First-principles data

Pu2C3 [I-43d]
functional: DFT-r2SCAN
imaginary dielectric function ε2 (interband only) at 3 eV: 8.1
imaginary dielectric function ε2 (interband only) at 5 eV: 7.9

InGaZnO4 [P2/m], Vac_O-H_i complex, ordered alloy
functional: DFT-HSE06
remark: v_O–H_i(+3) may not be converged
(+3/+1) charge transition level above the VBM: 1.84 eV
(+3/+1) charge transition level below the CBM: 1.14 eV

Mo3Al2Si4 [C2]
functional: DFT-r2SCAN
remark: metallic, and in good metals electrons carry most of the heat
electronic thermal conductivity LσT at room temperature (Wiedemann–Franz): 13 W/(m·K)
Pugh ratio (K/G): 1.35
speed of longitudinal sound waves: 8.10 km s⁻¹
shear wave velocity: 4.94 km s⁻¹
Debye velocity: 5.46 km s⁻¹
Debye temperature TD: 676 K
minimum lattice thermal conductivity κ_min: 1.7 W/(m·K)

HgGaAlS4 [I-4]
functional: DFT-r2SCAN
computed minimum direct energy gap: 2.24 eV
computed SOC-corrected band gap: 2.22 eV

GaAs(110) [F-43m] covered by ThNiSn(110) [F-43m]
functional: r2SCAN+rVV10
W_sep: 1.61 J/m^2
shortest nearest-neighbor distance across the interface: 2.40 Å
interfacial dipole: -1.15 eV

BaZn9Al4 [I4/mcm]
functional: DFT-r2SCAN
average QTAIM charge of Ba: 1.19 e
average QTAIM charge of Zn: -0.47 e
average QTAIM charge of Al: 0.75 e

TmNiSb(100) [F-43m] on CuScS2(11-20) [P3m1]
functional: r2SCAN+rVV10 with HSE06 band edges
remark: 4f levels left out
valence band offset Ev(TmNiSb) − Ev(CuScS2): 1.16 eV
conduction band offset Ec(TmNiSb) − Ec(CuScS2): -0.301 eV

KGeAsTe3 [P21/m]
functional: r2SCAN+rVV10
nearest-neighbour Ge–Te distance: 2.69 Å
nearest-neighbour As–Te distance: 2.74 Å
nearest-neighbour K–Ge distance: 3.46 Å

V2CoPd [P4/mmm]
functional: DFT-r2SCAN
C11: 298 GPa
C12: 59.6 GPa
C13: 135 GPa
C33: 314 GPa
C44: 111 GPa
C66: 35.7 GPa

Y2Zn7Ga [P-4m2]
functional: DFT-r2SCAN
reflectance at a wavelength of 450 nm: 48 %
reflectance at a wavelength of 550 nm: 49 %
reflectance at a wavelength of 633 nm: 49 %
reflectance at a wavelength of 650 nm: 53 %

1T-HfS2, +1.5% equibiaxial strain in (0001)
functional: rev-vdW-DF2
remark: without LO-TO splitting
highest-frequency Γ mode without LO–TO splitting: 318 cm-1
experiment: unstrained HfS2 (1T, P-3m1): highest zone-centre phonon 340.2 cm⁻¹ (300 K, Raman scattering)

BN(110) [F-43m] on Ba3GeO(010) [Pnma]
functional: r2SCAN+rVV10 with HSE06 band edges
valence band offset Ev(BN) − Ev(Ba3GeO): -3.98 eV
conduction band offset Ec(BN) − Ec(Ba3GeO): 1.23 eV

grumiplucite (Bi2HgS4), electron transport
functional: HSE06+SOC
thermopower at 600 K for a doping level of 1e+18 cm⁻³: -476 μV K⁻¹
thermopower at 600 K for a doping level of 1e+19 cm⁻³: -284 μV K⁻¹
thermopower at 600 K for a doping level of 1e+20 cm⁻³: -132 μV K⁻¹
thermopower at 600 K for a doping level of 1e+21 cm⁻³: -19 μV K⁻¹

Mg5Rh2 [Ibam]
functional: DFT-r2SCAN
plasma frequency: 4.90 eV
rms band velocity at the Fermi level: 6.68 ×10⁵ m/s
ρλ: 14.6 ×10⁻¹⁶ Ω m²
minimum plasma energy ħω_p: 4.58 eV
Drude plasma energy (maximum over directions): 5.25 eV
resistivity–mean free path product along the best axis: 13.3 ×10⁻¹⁶ Ω m²

HfTiS4 [P2/m], for T = 300 K
functional: r2SCAN+rVV10
lattice thermal conductivity (κl) along [100]: 3.0 W/(m·K)
κ_lat (b axis): 5.3 W/(m·K)
LTC along the c-axis: 1.5 W/(m·K)

Ba4CuInBi4 [Pm]
functional: DFT-r2SCAN
cell volume per atom: 39 Å³/atom

NiRhO2 [R-3m]
functional: r2SCAN+U
ρλ along the worst axis: 21.7 ×10⁻¹⁶ Ω m²
transport spin polarisation: 34 %

BaBiAlS4 [P21/m]
functional: r2SCAN shifted to the HSE06 gap+SOC
computed absorption onset relative to the band gap: 0.06 eV
direct absorption onset at α = 10 μm⁻¹: 2.60 eV
optical absorption coefficient for vertical transitions at a wavelength of 589 nm: 0.00 per μm
limiting efficiency of a 0.5-micrometre-thick solar cell based on the direct absorption spectrum: 13.4 %

La2AgZn3Ge4 [P-4m2]
functional: DFT-r2SCAN
D(EF): 0.16 per eV per atom

CoPdPt2 [P4/mmm]
functional: DFT-r2SCAN
G: 90.6 GPa
modulus of elasticity in tension: 240 GPa
negative ratio of transverse to axial strain: 0.32
ρ_calc: 16.2 g/cc
bulk modulus −V(∂P/∂V): 226 GPa
universal anisotropy factor AU: 0.77

CrPtF6 [P-1], spins ferromagnetic
functional: DFT-PBEsol
magnetic moment per atom: 0.2 μB/atom

PbSe [Cmcm]
functional: WC
computed energy band gap: 0.0 eV
experiment: PbSe (halite, Fm-3m): band gap 0.27 eV

beta-Si3N4 [P63/m], B on Si's site next to Ge on Si's site
functional: PBE0
acceptor ionization energy (0/−1): 1.23 eV

ScTiPd6 [P4/mmm]
functional: TPSS
computed energy band gap: 0.0 eV

MnScF5 [C2/c]
functional: r2SCAN+U and HSE06
electronic part of the relative permittivity (εel): 2.19
n: 1.48
Δn: 0.038
R (below Eg): 0.037
electronic part of the polarisability (αel): 6.71 Å³ per formula unit
highest polar LO phonon frequency: 688 cm-1

P4S9 [P21/c], +2% uniaxial deformation along [100], cell otherwise fixed
functional: r2SCAN+D4
remark: doubtful
harmonic mean of the directional hole effective masses: 3.125 mₑ

Si2N2O [Cmc21], vacancy of O next to a vacancy of Si
functional: DFT-r2SCAN
remark: the host may rearrange around v_Si(-2); v_Si can rearrange into a lower defect
pair binding energy for Vac_O^{0} + Vac_Si^{-2} -> (Vac_O–Vac_Si)^{-2} (positive means attraction): 3.09 eV

hexagonal RbMgF3, point defect Sr_Rb, 2b position, fractional coordinates 0, 0, 0.25
functional: r2SCAN with HSE06 band edges
remark: further charges may be stable
unpaired-spin count for q = +1: 0.00
unpaired-spin count for q = 0: 1

BaEr2Si3O10 [P21/m]
functional: DFT-r2SCAN
E(VB) − E(VB−1): 0.00 eV

CoPdP [P4/nmm]
functional: DFT-r2SCAN
resistivity temperature coefficient α at room temperature: 0.37 % per K
ρ(77 K): 3.8 μΩ cm
resistivity of a 8 nm nanowire along the most favorable of the three axes at room temperature: 63 μΩ cm
current-weighted average electron MFP ⟨ℓ⟩ at room temperature: 17 nm
Drude momentum relaxation time at room temperature: 32 fs
electronic thermal conductivity LσT at room temperature (Wiedemann–Franz): 30 W/(m·K)

TiSiC2 [P-4m2], +1.6% strain applied along the [100] axis
functional: PBEsol+DMFT
largest screened d-shell local moment in the paramagnetic phase: 0.024 μ_B
max. instantaneous d moment: 1.438 μ_B

Ba2Y(CO3)2F3 [Pbcn]
functional: DFT-HSE06
computed energy band gap: 7.4 eV